First-principles data

DFT-r2SCAN gives Sc6Ti2O13 [Amm2] a V/N of 12.7 A^3/atom. DFT-r2SCAN gives La2NiPtN [P2_1/m] a V/N of 20.1 A^3/atom. Measurements on PtAl2 (Fm-3m) find a volume of 17.20 Å³/atom (diffraction). DFT-r2SCAN gives fluorite-type PtAl2 a V/N of 17.1 A^3/atom. DFT-HSE06 predicts that ZnInAlS4 [I-4] (-3% biaxial strain in the (100) plane) has a V/N of 22.3 A^3/atom. DFT-r2SCAN predicts that AcGaN [R-3m] has a V/N of 21.1 A^3/atom. DFT-r2SCAN predicts that La4Ag2InGa [R-3m] has a V/N of 28.6 A^3/atom. DFT-r2SCAN predicts that a disordered solid solution of GaN0.933P0.067 [P6_3mc] has a V/N of 11.9 A^3/atom. DFT-PBEsol gives MoWAl6 [C2/m] a V/N of 14.9 A^3/atom. EAM (force field) gives Fe2Pt7 [P-31m] a V/N of 14.0 A^3/atom. In experiments on C18H16S2 (P21/c) at ambient pressure, the volume is 10.58 Å³/atom (300 K, diffraction). r²SCAN+rVV10 gives C18H16S2 [P2_1/c] (at 4.5 GPa) a V/N of 8.1 A^3/atom. DFT-r2SCAN predicts that Na3NpV2S6 [C2/m] has a V/N of 19.8 A^3/atom. DFT-PBEsol gives Ti2Pd2LiAg [Amm2] a V/N of 15.2 A^3/atom. DFT-r2SCAN gives Cu2CdGeSe3S [Cm] a V/N of 22.2 A^3/atom. As measured, Bi2Te3 (R-3m) has a volume of 33.87 Å³/atom (diffraction). r²SCAN+rVV10 predicts that Bi2Te3 [R3m] has a V/N of 35.4 A^3/atom. r²SCAN+rVV10 predicts that Rb4CrNp3S8 [R-3m] has a V/N of 26.8 A^3/atom. DFT-r2SCAN gives BaPtCd2 [Cmcm] a V/N of 26.1 A^3/atom.